formula, symmetry, case, theory, remark, volume [Å3/atom], expt.
rhombohedral Ti2FeCoSb2, R3m, -, r²SCAN, doubtful, 17, -
orthorhombic Zr2Cu3Zn9, Cmcm, -, r²SCAN, -, 15, -
KH2PO4, I-42d, -, r²SCAN, -, 12, volume 12.02 Å³/atom (diffraction)
orthorhombic La4ZnGaO, Cmcm, -, r²SCAN, -, 27, -
tetragonal Na5InF8, I-4, -, HSE, -, 12, -
monoclinic KSb5S8, Pc, -, r²SCAN0, -, 27, -
MoSi2-type Hf2Cu, -, -, GGA-PBE, -, 19, volume 18.64 Å³/atom (diffraction)
CaPbSeS, P4mm, -, optB88-vdW, -, 27, -
hexagonal Ca5Al5Bi, P-6m2, -, r²SCAN, -, 26, -
SrTaIr, P4/nmm, -, r²SCAN, -, 26, -
orthorhombic Au4In3Sb, Cmmm, -, MACE-MPA-0 (machine-learned potential), doubtful: it relaxed to a cell whose proportions differ from the given one's by over 8%, 24, -
Zn4S2SeTe, Pm, -0.8% uniaxial strain along [100], GGA-PBEsol, -, 22, -
hexagonal Sr3PtIn3Sn2, P-62m, uniaxial strain ∥ [0001]: +1%, r²SCAN, -, 28, -
monoclinic TiSiGe, P2/c, biaxially strained by -4.5% in the (010) plane, r²SCAN, -, 14, -
monoclinic Cd2Al4Cr3Te12, C2/m, -, r²SCAN+rVV10, -, 30, -
tetragonal Y5NiZn4, P4/mmm, -, r²SCAN, -, 22, -
monoclinic Ba6PS3Cl2, C2/m, -, r²SCAN+rVV10, -, 33, -
monoclinic ZnMo2O7, P21, -, r²SCAN, -, 18, -
tetragonal Nb4GaSi, P4/mcc, -, r²SCAN, -, 17, -
In2GaP2As, I-4m2, -, LDA, -, 24, -
tetragonal HgGa2SnAs4, I-4, -, r²SCAN+rVV10, -, 25, -
RbC3O3N7, Pca21, -, r²SCAN, -, 14, "volume 13.39 Å³/atom (153 K, diffraction)"
trigonal KV2Br6, P-31m, opposite spins on successive (0001) layers, r²SCAN, -, 31, -
trigonal Mo2Zn9Al3, P-3m1, -, r²SCAN, -, 16, -
rhombohedral molybdenum disulphide, R-3m, -, r²SCAN+D3(BJ), -, 18, MoS2 (R3m): volume 17.68 Å³/atom (diffraction)
Cs2NaScP2, Ibam, -, r²SCAN+rVV10, -, 31, -
tetragonal ThRhAs, P4/nmm, -, SevenNet-l3i5 (machine-learned potential), -, 24, -
NaSc(SO4)2, C2/m, -, r²SCAN, -, 13, -
Ca8Cr3N8, C2/m, -, r²SCAN, -, 16, -
rhombohedral Ca3Bi2Se6, R-3m, -, r²SCAN+rVV10, -, 27, -
PbCdO3, Pnma, -, r²SCAN, -, 13, -
orthorhombic Cd3S2Se, Immm, -, GGA-PBEsol, -, 21, -